Simulation summary

* BiFeO3 (P4mm): r2SCAN+U formation energy from the elements -1.52 eV/atom
* Cu5Si2 (C2/m): r²SCAN formation energy from the elements -0.04 eV/atom
* Sr2Pd4PtBi3 (P-4m2): r²SCAN formation energy from the elements -0.56 eV/atom
* brannerite-type MgV2O6 (C2/m): HSE06 (remark: it relaxed far from the starting structure) formation energy from the elements -2.53 eV/atom [lab value: formation enthalpy -2200 kJ/mol (298 K, Kubaschewski's thermochemical tables)]
* Ti4BTe2 (I4/m): r²SCAN formation energy from the elements -0.71 eV/atom
* Sr3Zn3In2 (Cmcm): r²SCAN formation energy from the elements -0.37 eV/atom
* Y2ZnNiO6 (R-3): r2SCAN+U formation energy from the elements -2.53 eV/atom
* Ba2IrPtN (P4/mmm): r2SCAN+rVV10 formation energy from the elements -0.69 eV/atom
* ScHfN2 (P4/mmm): PET-OMat-S (machine-learned potential) formation energy from the elements -1.97 eV/atom
* Y4Rh4Ga (C2/m): r²SCAN formation energy from the elements -0.87 eV/atom
* Na2Zn3(SeO3)4 (C2/c): BEEF-vdW formation energy from the elements -1.20 eV/atom
* MgHfZrN3 (C2/m): r²SCAN formation energy from the elements -1.73 eV/atom
* IrAg2Zn3 (Cmmm): r²SCAN formation energy from the elements -0.11 eV/atom
* Re2C (P63/mmc): r²SCAN formation energy from the elements -0.09 eV/atom
* Cs3NdAc2Se6 (C2/m): r2SCAN+rVV10 formation energy from the elements -2.07 eV/atom
* ScZr2O4N (Cmcm): r²SCAN formation energy from the elements -3.34 eV/atom
* C12H16CdN2O8 (C2/m): r2SCAN+rVV10 formation energy from the elements -0.55 eV/atom
* Cu3WO5 (P21/m): r2SCAN+U formation energy from the elements -1.21 eV/atom
* AgGa3Al6 (Cmc21): r²SCAN formation energy from the elements 0.11 eV/atom
* Ca2Cu2Ge (C2/c): r²SCAN formation energy from the elements -0.36 eV/atom
* PtSn (Pm-3m): HSE06 formation energy from the elements -0.32 eV/atom [lab value: PtSn (P63/mmc): formation enthalpy -0.607 eV per atom (at 298 K, by direct calorimetry)]
* LaY2Au2Zn (I4mm): GGA-PBEsol formation energy from the elements -0.65 eV/atom
* Sr2SiO4 (Fddd): r²SCAN formation energy from the elements -3.24 eV/atom [lab value: Sr2SiO4 (phase not stated): formation enthalpy -2304.5 kJ/mol, or -3.4121 eV/atom (298 K)]
* Na3Si17 (Fd-3m): vdW-DF-cx formation energy from the elements -0.01 eV/atom